formula  symmetry  case  experimental value  method  remark  result
K2ZnSbH  #11  -  -  r2SCAN+rVV10  -  number of 5p electrons per antimony atom in filled states 4.7; Sb 5p-band center vs. VBM (occupied states) -0.88 eV; number of 1s electrons per hydrogen atom in filled states 1.6; H 1s-band center vs. VBM (occupied states) -3.59 eV
Ca4Mg4Fe3H22  #215  -  -  r2SCAN meta-GGA  -  NN Fe–H separation 1.57 Å; NN Mg–H separation 1.84 Å; NN Ca–H separation 2.35 Å
Au2SnSb2  R-3m  -  -  MACE-MPA-0 (machine-learned potential)  -  volume per atom 24.9 Å³/atom
CuIn3Sn  #12  -  -  HSE06 hybrid DFT  -  calculated bandgap energy 0.00 eV
YNi2Sb2  P4/nmm  -  -  r2SCAN meta-GGA  -  ħω_p 3.84 eV; rms Fermi velocity ⟨v_F²⟩^(1/2) 5.34 ×10⁵ m/s; ρ0λ product 19.0 ×10⁻¹⁶ Ω m²; minimum plasma frequency 3.43 eV; largest principal plasma frequency 4.02 eV; best-axis ρλ 16.6 ×10⁻¹⁶ Ω m²
Y2PtGeSi  #12  -  -  r2SCAN meta-GGA  -  magnetic moment 0.10 μ_B/atom
Au2NiSn  #123  -  -  DFT (PBEsol)  -  bulk modulus B 149 GPa
Nb2Co8NiAl  #156  -  -  r2SCAN meta-GGA  -  N(E) within ~0.4 eV of EF 0.987 states/eV per atom; spin polarisation near the Fermi level -43.65 %; maximum site-projected spin moment 1.900 μ_B
NaZn(SO4)F  #15  -  -  r2SCAN meta-GGA  -  out-of-plane (⊥ ab) electron effective mass m* 0.50 m0; electron m* (∥ b) 0.51 m0; electron effective mass along a 0.55 m0
Ti3MoRu4  #123  -  -  DFT (PBEsol)  without LO-TO splitting  highest-frequency Γ mode without LO–TO splitting 353 cm⁻¹
Sn2O3  #148  vacant O site  -  HSE06 hybrid DFT  further charges may be stable  (2+/0) level relative to the valence band maximum 0.52 eV; (2+/0) level's depth below the conduction band minimum 2.69 eV; acceptor ionization energy (0/-) 2.39 eV; (0/-) level's depth below the conduction band minimum 0.83 eV; (-/2-) level relative to the valence band maximum 2.60 eV; (-/2-) level's depth below the conduction band minimum 0.61 eV
AgBiSnS4  #74  Ti incorporated on the Sn sublattice, 1 in 4  -  DD-r2SCANH  -  calculated widest band gap in the vicinity of the Fermi level 0.778 eV; calculated highest occupied to lowest unoccupied eigenvalue gap 0.778 eV
RaPb2Br6  P-31m  -  -  HSE06 hybrid DFT  -  calculated bandgap energy 4.06 eV
WNi7  Fm-3m  -  -  PET-OMat-S (machine-learned potential)  without LO-TO splitting  highest-frequency Γ mode without LO–TO splitting 274 cm⁻¹
Ra3In2MoO9  #164  -  -  r2SCAN meta-GGA  -  heat of formation -2.46 eV per atom
ZrO2  #137  +1.5% shear strain between [100] and [001]  unstrained ZrO2 (tetragonal, P42/nmc): highest zone-centre phonon = 648 cm⁻¹ (powder, Raman spectroscopy)  r2SCAN+D3(BJ)  without LO-TO splitting  highest-frequency Γ mode without LO–TO splitting 656 cm⁻¹
Cs2Hg3Sn2S8  #2  electrons in the conduction band  -  HSE06 + spin-orbit coupling  -  S (900 K, doping 1e+18 cm⁻³) -505 μV/K; S (900 K, doping 1e+19 cm⁻³) -310 μV/K; S (900 K, doping 1e+20 cm⁻³) -137 μV/K
Y3RuGa3  #12  -  -  r2SCAN meta-GGA  -  average Bader charge of Y 1.60 e; average Bader charge of Ru -1.36 e; average Bader charge of Ga -1.15 e
amorphous In2O3-ZnO-ZrO2 (18.2 mol% ZnO and 16.5 mol% ZrO2, balance In2O3)  -  -  -  r2SCAN+rVV10  a learned potential made the glass  clamped-ion relative permittivity 4.48; static relative permittivity 16.1
IrCu  #70  -  -  r2SCAN meta-GGA  -  cell length a 5.288 Å; unit-cell parameter b 5.290 Å; lattice constant c 7.425 Å; density ρ 16.36 g/cm^3; average nearest-neighbor distance 2.635 Å; average bond length from Cu to its 12 closest atoms 2.638 Å
KNb2PS10  #29  -  -  r2SCAN+rVV10  -  energy separation between the two highest valence bands 0.00 eV
InHf5S8  #12  -  -  r2SCAN meta-GGA  -  electronic density of states N(EF) with SO coupling 0.51 per eV per atom
double perovskite Ba2MgWO6  Fm-3m  N on O's site  -  DD-RSH-CAM  further charges may be stable  (3+/2+) level relative to the valence band maximum 0.99 eV; (3+/2+) level's depth below the conduction band minimum 4.54 eV; (2+/+) level relative to the valence band maximum 2.18 eV; (2+/+) level's depth below the conduction band minimum 3.35 eV; (+/-) level relative to the valence band maximum 2.48 eV; (+/-) level's depth below the conduction band minimum 3.05 eV
Mg2Nb2Se7  #12  -  -  r2SCAN meta-GGA  -  volume per atom 28.6 Å³/atom
Zr3RuS6  #148  -  -  HSE06 hybrid DFT  -  calculated bandgap energy 0.00 eV
Li5La5Si4N12  #117  -  -  r2SCAN + spin-orbit coupling  -  valence-band spin-splitting energy 0.00 meV; spin-splitting energy ΔE (CB) 0.00 meV
Ba4Ga2HfTeO12  #166  -  -  HSEsol  -  magnetic moment 0.00 μ_B/atom
K2MgPuS4  #10  -  -  r2SCAN meta-GGA  -  average Bader charge of K 0.80 e; average Bader charge of Mg 1.71 e; average Bader charge of Pu 1.98 e; average Bader charge of S -1.33 e
MnPd6Au  #123  -  -  r2SCAN meta-GGA  -  resistivity–mean free path product along the worst axis 14.2 ×10⁻¹⁶ Ω m²
Ca2MgAl2Si3O12  #1  -  -  r2SCAN meta-GGA  -  average Bader charge of Ca 1.63 e; average Bader charge of Mg 1.77 e; average Bader charge of Al 2.58 e; average Bader charge of Si 3.32 e; average Bader charge of O -1.68 e
demicheleite-(Cl) (BiSCl)  -  -  band gap = 1.89 eV (experimental value quoted from Springer Materials)  MS2  -  calculated smallest valence-to-conduction band separation at the same k-point 2.22 eV
amorphous ZnO-Al2O3-WO3-MgO (12.4 mol% Al2O3, 11.2 mol% WO3 and 5.6 mol% MgO, balance ZnO)  -  -  -  r2SCAN+rVV10  a learned potential made the glass; this method failed its lab check; its conductivities tend to be low  harmonic (Allen-Feldman) thermal conductivity at 600 K 0.841 W/m-K